DFT results

compound	space group	system	method	remark	calculated band gap [eV]	experiment
AgAlxSc1−xO2 (x = 0.733)	No. 166	random substitutional alloy	HSE06	-	2.93	-
C4H10NO5Re	No. 29	-	r²SCAN+D3(BJ)	-	4.23	-
K4U3MoO12	No. 139	-	r²SCAN+U	-	1.27	-
PbGaF7	Imma	-	HSE06	-	5.13	-
TaPd	No. 129	uniaxial strain ∥ [100]: +0.8%	HSE06	-	0.00	-
Tl4CaPu3O12	No. 229	-	HSE06	-	1.97	-
As4Se5	No. 4	-	r²SCAN+rVV10	-	1.48	-
CaCo2Si2	I4/mmm	+3% uniaxial strain along [110], other dimensions held	HSE06	-	0.00	-
W2NiAl3	R-3m	on the lattice of Ta2NiAl3	r2SCAN	-	0.00	-
Ru2GaP	No. 123	-	HISS	-	0.00	-
Mg5Rh4Ga2	No. 2	(001) surface, slab thickness = 7.5 Å	PBEsol	-	0.00	-
Tl2Hg3S4	No. 15	-	r²SCAN0	-	3.36	optical gap = 2.05 eV (at an unstated temperature)
K3Cr(O2)4	I-42m	-	HSE06	-	4.00	-
Ti2PdN	R-3m	(11-20) surface, 5.9 Å film	PBEsol	-	0.00	-
Ag12Al5Zn	No. 189	-	r2SCAN	-	0.00	-
ScGa2Al2N5	No. 160	+0.5% equibiaxial strain in (0001)	TASK	-	3.76	-
Ba3Ca2Mg2Au4	No. 164	-	r2SCAN	-	0.00	-
Cu2NOF5	No. 9	-	r²SCAN+rVV10	-	0.91	-
Rb2VI4Cl2	C2/m	-	HSE06	-	1.13	-
Y3Ni2Si2	No. 57	NM calculation	r2SCAN	-	0.00	-
PbGa4O8	No. 12	-	HSE06	-	3.04	-
CsErGeTe3	No. 11	-	HSE06	4f levels left out	1.17	-
CsGaPu2Cl8	No. 10	-	HSE06	-	3.12	-
zinc-blende cuprous chloride	No. 216	-	HSE06	-	2.35	band gap = 3.4 eV